Calculated properties

Within PET-OMat-S (machine-learned potential), tetragonal MoPdSi2 (P4/mmm, tetragonal) is found to have a lowest zone-center optical phonon frequency (negative if imaginary) of -38.17 cm^-1.
rhombohedral NaNCO (R3m, rhombohedral) was studied in DFT-PBEsol, where its lowest zone-center optical phonon frequency (negative if imaginary) equals 116.8 cm^-1.
Experimentally, TaCoSn (F-43m) has a thermal conductivity of 5.7 W/(m K) (300 K, less the electrons' part). Within DFT-PBEsol, half-Heusler TaCoSn is found to have a lowest zone-center optical phonon frequency (negative if imaginary) of 185.0 cm^-1, a direction-averaged optical dielectric constant of 21.22, a direction-averaged lattice contribution to the thermal conductivity at 300 K of 21.34 W/m-K, an average κL at 300 K (isotopically pure) of 21.78 W/m-K, a directionally averaged long-wavelength refractive index of 4.606 and an optical birefringence (extraordinary minus ordinary) of 0.000.
In experiments on unstrained ScAs (Fm-3m), the resistivity is 219 μΩ cm (powder, 300 K, four-lead). rock salt ScAs (-2.4% (001) biaxial strain) was studied in DFT-r2SCAN, where its lowest zone-center optical phonon frequency (negative if imaginary) equals 221.0 cm^-1, its basal-plane resistivity due to electron-phonon scattering at 300 K equals 13.82 μΩ-cm, its ρph(300 K) along c equals 16.99 μΩ-cm, its electron-phonon coupling strength λ equals 0.102 and its mean free path of electrons at 300 K equals 33.18 nm.
tetragonal CsO2 (I4/mmm, tetragonal) (under biaxial strain of +2% in the (001) plane, other dimensions fixed) was studied in DFT (LDA), where its lowest zone-center optical phonon frequency (negative if imaginary) equals 131.3 cm^-1.
Within PET-OMAD-S (machine-learned potential), monoclinic Ta2Nb2VN5 (C2/m, monoclinic) is found to have a lowest zone-center optical phonon frequency (negative if imaginary) of -151.2 cm^-1.
Within DFT-PBEsol, trigonal ScInYN3 (P3m1, trigonal) is found to have a lowest zone-center optical phonon frequency (negative if imaginary) of 104.1 cm^-1, a direction-averaged lattice contribution to the thermal conductivity at 300 K of 8.598 W/m-K, a κ_lat ⊥ c at 300 K of 9.451 W/m-K, a c-axis κ_lat at 300 K of 6.891 W/m-K, an average κL at 300 K (isotopically pure) of 8.602 W/m-K and a direction-averaged optical dielectric constant of 9.399.
Within DFT-PBEsol, B2PSb (R3m) (+2% biaxial strain in the (0001) plane) is found to have a lowest zone-center optical phonon frequency (negative if imaginary) of 146.9 cm^-1.
white tin (Sn) (under 1.5 GPa pressure) was studied in DFT-r2SCAN, where its lowest zone-center optical phonon frequency (negative if imaginary) equals 49.38 cm^-1.
Within PET-OMat-S (machine-learned potential), tetragonal TaRuRhCu (P4mm, tetragonal) is found to have a lowest zone-center optical phonon frequency (negative if imaginary) of 96.77 cm^-1.
tetragonal TiTaW2 (P4mm, tetragonal) was studied in EAM (force field), where its lowest zone-center optical phonon frequency (negative if imaginary) equals 117.4 cm^-1.
Experiment gives unstrained AlP (F-43m) a thermal conductivity of 0.9 W/(cm K) (300 K). Experiment gives unstrained AlP (zincblende, F-43m) a thermal conductivity of 90 W/(m K) (298 K). Within DFT-PBEsol, zinc-blende AlP (F-43m) (-0.5% biaxial strain in the (001) plane) is found to have a lowest zone-center optical phonon frequency (negative if imaginary) of 436.9 cm^-1, a direction-averaged lattice contribution to the thermal conductivity at 300 K of 86.54 W/m-K, a κ_lat ⊥ c at 300 K of 86.83 W/m-K, a c-axis κ_lat at 300 K of 85.97 W/m-K and an average κL at 300 K (isotopically pure) of 86.54 W/m-K.
LiI (P63mc) was studied in DFT-PBEsol, where its lowest zone-center optical phonon frequency (negative if imaginary) equals 29.08 cm^-1.
Experimentally, unstrained LaS (NaCl type, Fm-3m) has a resistivity of 30 μΩ cm. Experimentally, unstrained LaS (cubic, Fm-3m) has a resistivity of 25 μΩ cm. rock salt LaS (-2.4% (001) biaxial strain) was studied in DFT-r2SCAN, where its lowest zone-center optical phonon frequency (negative if imaginary) equals 251.3 cm^-1, its basal-plane resistivity due to electron-phonon scattering at 300 K equals 14.63 μΩ-cm, its ρph(300 K) along c equals 18.20 μΩ-cm, its electron-phonon coupling strength λ equals 0.418 and its mean free path of electrons at 300 K equals 7.420 nm.
hexagonal NaSnP (P63mc, hexagonal) was studied in PET-MAD-S 1.6 (machine-learned potential), where its lowest zone-center optical phonon frequency (negative if imaginary) equals 49.96 cm^-1.
In10GaGe (C2) was studied in PET-OMAD-S (machine-learned potential), where its lowest zone-center optical phonon frequency (negative if imaginary) equals 18.13 cm^-1.
Within PBE+D3(BJ), hcp Mg (+1.5% (10-10) biaxial strain) is found to have a lowest zone-center optical phonon frequency (negative if imaginary) of 126.4 cm^-1.
tetragonal TaRuRhAl (P4mm, tetragonal) was studied in DFT-PBEsol, where its lowest zone-center optical phonon frequency (negative if imaginary) equals 128.0 cm^-1.
Measurements on unstrained ZnO (P63mc) find a thermal conductivity of 54 W/(m K) (single crystal, along c, 300 K). Measurements on unstrained ZnO (wurtzite, P63mc) find a thermal conductivity of 0.54 W/(cm K) (300 K) and a thermal conductivity of 60 W/(m K) (in the basal plane). Within PET-OMat-S+D3(BJ) (machine-learned potential), B3 ZnO (+1.2% (001) biaxial strain) is found to have a lowest zone-center optical phonon frequency (negative if imaginary) of 363.8 cm^-1, a direction-averaged lattice contribution to the thermal conductivity at 300 K of 53.81 W/m-K, a κ_lat ⊥ c at 300 K of 53.19 W/m-K, a c-axis κ_lat at 300 K of 55.05 W/m-K and an average κL at 300 K (isotopically pure) of 59.71 W/m-K.
cubic ReO3 (under 20 GPa pressure) was studied in DFT-PBEsol, where its lowest zone-center optical phonon frequency (negative if imaginary) equals 356.6 cm^-1.
Within MACE-MPA-0 (machine-learned potential), fluorite-type CoSi2 (Fm-3m, cubic) (under 20 GPa pressure) is found to have a lowest zone-center optical phonon frequency (negative if imaginary) of 367.9 cm^-1.
Within DFT (LDA), gamma-TiAl (P4/mmm) is found to have a lowest zone-center optical phonon frequency (negative if imaginary) of 274.3 cm^-1.
rock-salt ScS (Fm-3m) (+2% biaxial strain in the (111) plane) was studied in DFT-r2SCAN, where its lowest zone-center optical phonon frequency (negative if imaginary) equals 301.4 cm^-1.
Within PET-OMat-S (machine-learned potential), cubic MoCoAgCu (F-43m, cubic) is found to have a lowest zone-center optical phonon frequency (negative if imaginary) of 160.6 cm^-1.
trigonal CdAs2O6 (P-31m, trigonal) (under 6 GPa pressure) was studied in DFT-PBEsol, where its lowest zone-center optical phonon frequency (negative if imaginary) equals 131.9 cm^-1, its direction-averaged lattice contribution to the thermal conductivity at 300 K equals 13.21 W/m-K, its κ_lat ⊥ c at 300 K equals 15.45 W/m-K, its c-axis κ_lat at 300 K equals 8.726 W/m-K and its average κL at 300 K (isotopically pure) equals 13.41 W/m-K.
Within DFT-r2SCAN, tetragonal Rh3Ag (P4/mmm, tetragonal) is found to have a lowest zone-center optical phonon frequency (negative if imaginary) of 99.18 cm^-1.
tetragonal PbTiO3 (P4mm, tetragonal) (+0.75% (001) biaxial strain) was studied in DFT-PBEsol, where its lowest zone-center optical phonon frequency (negative if imaginary) equals 79.72 cm^-1.
trigonal HgZn2SeTe2 (P3m1, trigonal) (-2.4% (0001) biaxial strain) was studied in Stillinger-Weber (force field), where its lowest zone-center optical phonon frequency (negative if imaginary) equals 41.19 cm^-1.
Within DFT (LDA), tetragonal IrO2 (P42/mnm, tetragonal) is found to have a lowest zone-center optical phonon frequency (negative if imaginary) of 154.7 cm^-1.
Within DFT-PBEsol, tetragonal TiTaNb2C4 (I-4m2, tetragonal) is found to have a lowest zone-center optical phonon frequency (negative if imaginary) of 163.3 cm^-1, a basal-plane resistivity due to electron-phonon scattering at 300 K of 16.46 μΩ-cm, a ρph(300 K) along c of 23.98 μΩ-cm, an electron-phonon coupling strength λ of 0.632 and a mean free path of electrons at 300 K of 5.016 nm.
hexagonal LaScO3 (P-6m2, hexagonal) (under 1.5 GPa pressure) was studied in DFT-PBEsol, where its lowest zone-center optical phonon frequency (negative if imaginary) equals 117.5 cm^-1, its direction-averaged lattice contribution to the thermal conductivity at 300 K equals 10.69 W/m-K, its κ_lat ⊥ c at 300 K equals 9.328 W/m-K, its c-axis κ_lat at 300 K equals 13.43 W/m-K and its average κL at 300 K (isotopically pure) equals 10.70 W/m-K.
Measurements on NaN3 (R-3m) find an electronic permittivity of 2.2, a refractive index of 1.38 (in the basal plane) and a size of the birefringence of 0.36 (at 589 nm). beta-NaN3 (initial symmetry R-3m) was studied in DFT-PBEsol, where its lowest zone-center optical phonon frequency (negative if imaginary) equals 123.9 cm^-1, its direction-averaged optical dielectric constant equals 2.350, its directionally averaged long-wavelength refractive index equals 1.533 and its optical birefringence (extraordinary minus ordinary) equals 0.430.